According to r²SCAN with spin–orbit coupling, Tl2HgI2F2 (C2/m) has a r²SCAN energy gap with spin-orbit interaction of 1.76 eV.
At the r2SCAN meta-GGA level, SrCaAg2F6 (P21/c) shows a cell volume per atom of 16.0 Å³ per atom.
According to HSE06 hybrid DFT, B1 BaO ([001], [110] shear strain component = +1.5%) has a theoretical band-gap energy of 3.32 eV. Experimentally, unstrained BaO (Fm-3m) has a band gap of 3.95 eV.
According to r2SCAN meta-GGA, Ti4MnIr5 (P4/mmm) has an unsigned on-site spin magnetic moment (Mn, w/ SOC) of 3.97 Bohr magnetons and a net spin magnetic moment including spin–orbit interaction of 5.23 μB per formula unit.
According to r2SCAN meta-GGA, SrHfNiAs2 (I-4m2) has a lowest zone-center optical phonon frequency (negative if imaginary) of 77.07 cm^-1.
At the r²SCAN, from the optical spectrum level, Sc8Sb2TeSeI8 (P2/m) shows a conduction-electron plasma energy of 2.14 eV.
At the r²SCAN+rVV10 level, Cd2SnSiAs4 (I-4) shows a theoretical lowest direct bandgap of 0.57 eV.
According to r2SCAN meta-GGA, YPdAl4Ge2 (R-3m) has an electron-phonon coupling strength of 0.23, a partial λ of the lowest three phonon branches relative to λ_tot of 16 %, a SC transition temperature (Tc) of 0.00 K, an anisotropic T_c of 0.00 K, an electronic heat capacity coefficient renormalised by electron-phonon coupling of 4.6 mJ/(K² mol of formula units) and a spin-summed density of states at the Fermi energy of 0.20 per eV per atom.
At the r²SCAN+rVV10 level, C16H26Cl2N2O16 (P-1) shows a shear modulus μ of 7.8 GPa, a Young's modulus of 20.8 GPa, a Poisson ratio of 0.33, a volumetric mass density of 1.74 g/cm³, an inverse volume compressibility of 19.5 GPa and a universal anisotropy index A^U of 3.3.
At the HSE06 with spin–orbit coupling level, electron carriers in Cu2WO4 (P-1) (remark: The electrons are so heavy that they may hop rather than move in bands, which the calculation assumes) shows a thermoelectric power (TEP) at 600 K with doping of 1e+18 per cubic centimetre of -763 uV/K, a thermoelectric power (TEP) at 600 K with doping of 1e+19 per cubic centimetre of -565 uV/K, a thermoelectric power (TEP) at 600 K with doping of 1e+20 per cubic centimetre of -367 uV/K and a thermoelectric power (TEP) at 600 K with doping of 1e+21 per cubic centimetre of -170 uV/K.
At the r2SCAN meta-GGA level, La3GaCrS7 (P63) shows a cell volume per atom of 22.9 Å³ per atom.
At the HSE06 hybrid DFT level, CrTiTaO6 (P-31c) shows a theoretical band-gap energy of 3.48 eV.
According to r2SCAN meta-GGA, CaPd6Sb (P4/mmm) has an unscreened plasma frequency of 3.91 eV, a √⟨v_F²⟩ of 4.99 ×10⁵ m/s, a λ × ρ_0 of 18.5 ×10⁻¹⁶ Ω m², a lowest Drude plasma frequency of 3.59 eV, a plasma frequency along the direction where it is highest of 4.46 eV and a resistivity scaling figure of merit ρλ for the best axis of 14.4 ×10⁻¹⁶ Ω m².
At the PBEsol+DMFT level, Ru3Pd3Al5Sn (Cmm2) (-0.5% isotropic strain within the (001) plane) shows a largest long-lived d-shell local moment in the paramagnetic state of 0.038 Bohr magnetons, a max. instantaneous d moment of 1.367 Bohr magnetons and a m*/m_band of 1.049.
According to MACE-MPA-0 (machine-learned potential), Ti4GeN2O (Amm2) has a cell volume per atom of 11.1 Å³ per atom.
According to r²SCAN+rVV10, C17H13BrClNO (P-1) has an electron band mass of 5.50 mₑ.
At the r²SCAN with HSE06 band edges level, largely disordered ReY on amorphous HfO2 (remark: a learned potential made the glass; doubtful) shows a φ_Bp of 4.475 eV.
At the r²SCAN+rVV10 level, Ga2ThCl6 (P21/c) shows a d_NN(Th–Cl) of 2.68 Å and a d_NN(Ga–Cl) of 2.88 Å.
At the MS-PBEl level, Ti6In2P (P-62m) shows a heat of formation of -0.49 eV atom⁻¹.
According to r²SCAN+U+rVV10, KNaMn2Cl6 (C2/c) has a hole band mass in a direction inclined at 19° to [100] of 10 mₑ, an effective mass of holes in the b direction of 26 mₑ and a hole effective mass at 19° from the c* axis of 33 mₑ.
At the HSE06 with spin–orbit coupling level, hole carriers in SrCaSn (Pnma) shows a thermoelectric power (TEP) at room temperature with doping of 1e+18 per cubic centimetre of 449 uV/K, a thermoelectric power (TEP) at room temperature with doping of 1e+19 per cubic centimetre of 256 uV/K, a thermoelectric power (TEP) at room temperature with doping of 1e+20 per cubic centimetre of 101 uV/K and a thermoelectric power (TEP) at room temperature with doping of 1e+21 per cubic centimetre of 21 uV/K.
At the r²SCAN+rVV10 with HSE06 band edges level, thulium incorporated on the zinc sublattice in MgZnSe2 (Pmc21) (in the growth regime where the defect forms most readily) shows an energy of defect formation with the Fermi level at the gap centre of 0.74 eV.
According to r²SCAN+rVV10 with HSE06 band edges, a CdI2/HfSSe van der Waals heterostructure (remark: this method failed a lab check: barrier for holes) has a valence band discontinuity ΔE_v (positive if higher in HfSSe) of 0.481 eV.
According to r²SCAN with spin–orbit coupling, CrRh2Cu (Pmmm) has an orbital moment of Cu for c-axis magnetisation of 0.005 Bohr magnetons and a m_orb(Cu) for M ∥ b of 0.003 Bohr magnetons.